Formula & Space group & Case & Theory & Remark & Result & expt. \\
\hline
La5SiBi2 & Pnma & - & r2SCAN+rVV10 & - & computed energy gap including spin-orbit interaction 0.00 eV & - \\
PdSbTe & P213 & - & r2SCAN & - & room-temperature resistivity 29.0 micro-ohm cm & - \\
Y2SiO5 (YSO) & Pnma & electrons & HSE06 + SOC & - & peak relaxation-time-normalized power factor at room temperature with S at least 100 μV K⁻¹ in absolute value 2.9 ×10¹⁰ W/(m K² s) & - \\
Sc5Cu4Au & P4/mmm & - & r2SCAN & - & Sc–Cu nearest-neighbor distance 2.81 Å; Sc–Au nearest-neighbor distance 2.91 Å & - \\
MnSb4Se7 & C2/m & uud state & PBEsol & - & average distance from each atom to its closest neighbor 2.689 Å & - \\
tetragonal pentamolybdenum trisilicide & - & dilute Ba solute & r2SCAN & it replaces Mo & solution enthalpy at the solid solubility limit 6.43 eV; misfit volume ΔV 16.5 Å³ per solute atom & - \\
Hg3VSe2F6 & C2/m & - & r2SCAN+U+rVV10 & - & ΔE_hull 0.0 meV atom⁻¹; crystal density 7.42 g/cc; SOC-corrected formation energy -1.885 eV atom⁻¹ & - \\
NbTi2SiC4 & P3m1 & - & r2SCAN & without LO-TO splitting & top zone-centre optical mode 762 cm⁻¹ & - \\
Rb2PbHgCl6 & R-3 & - & HSE06 & - & computed minimum direct band gap 3.36 eV; computed energy gap including spin-orbit interaction 2.43 eV; computed minimum direct band gap with spin-orbit coupling 3.22 eV & - \\
MgI2·8H2O & Cmce & - & HSE06 & - & computed minimum direct band gap 5.12 eV; computed energy gap including spin-orbit interaction 4.81 eV; computed minimum direct band gap with spin-orbit coupling 4.86 eV & - \\
CaInSe2 & P4/mmm & - & r2SCAN+rVV10 & - & shear modulus μ 24.1 GPa; Young modulus 63.4 GPa; Poisson's ratio (μ) 0.31; crystal density 5.11 g/cc; K 56.5 GPa; A^U 0.60 & - \\
CsV5Se8 & C2/m & - & r2SCAN & - & net spin moment 0.71 μ_B/atom & - \\
Cu2Si & Cmcm & - & r2SCAN & - & bulk resistivity times mean free path along the axis where the product is largest 25.7 ×10⁻¹⁶ Ω m² & - \\
orthorhombic Al4CO4(110)/rhombohedral Al2O3(01-12) stack & - & - & r2SCAN+rVV10 & - & interfacial work of separation 1.65 J/m^2; closest atomic contact across the interface 1.81 Å; interface dipole Δ 0.635 eV & - \\
La8IrZn2 & C2/m & - & r2SCAN & - & R at λ = 450 nm 60 %; R at λ = 550 nm 65 %; R at λ = 633 nm 66 %; R at λ = 650 nm 66 % & - \\
beta-iron(II) selenide & P4/nmm & - & vdW-DF-cx & - & longitudinal sound speed c_l 3.40 km/s; transverse elastic wave velocity 2.05 km/s; characteristic Debye temperature Θ 240 K & Debye temperature = 210 K (calorimetric, specific heat) \\
Gd2TeS2 & P-3m1 & at 300 K & r2SCAN+rVV10 & - & cubic anharmonic force as a percentage of the harmonic force at classical thermal displacements 19; 4ph percentage of the scattering rate of heat-carrying modes 9; percentage of κ_lat carried by phonon coherences 2 & - \\
HgSnSe & Cmme & at 1.5 GPa & PBEsol & - & computed bandgap energy 0.00 eV & - \\
Zr4InGe & P4/mcc & - & PBEsol & - & formation enthalpy -0.50 eV atom⁻¹ & - \\
a-Si0.62B0.27Ca0.11O1.298N0.305 & - & - & r2SCAN+rVV10 & a learned potential made the glass & electronic dielectric constant ε_el 2.48; static dielectric constant 5.15 & - \\
BaF & Fddd & - & r2SCAN & - & phonon free energy at 50 K 24 meV atom⁻¹; phonon free energy at 100 K 17 meV atom⁻¹; phonon free energy at 200 K -8 meV atom⁻¹; phonon free energy at 298 K -45 meV atom⁻¹; phonon free energy at 600 K -201 meV atom⁻¹; phonon free energy at 1000 K -468 meV atom⁻¹ & - \\
TlLaIn2Cl6 & R3 & - & TASK & - & computed lowest direct band-gap energy E_dir 4.050 eV & - \\
YIrBi & P-62m & - & PET-OMat-S (machine-learned potential) & - & mean atomic volume 22.7 Å³ per atom & - \\
BaLa2S4 & Pnma & - & r2SCAN and r2SCAN+rVV10 & - & frequency of the highest polar LO mode 311 cm⁻¹ & - \\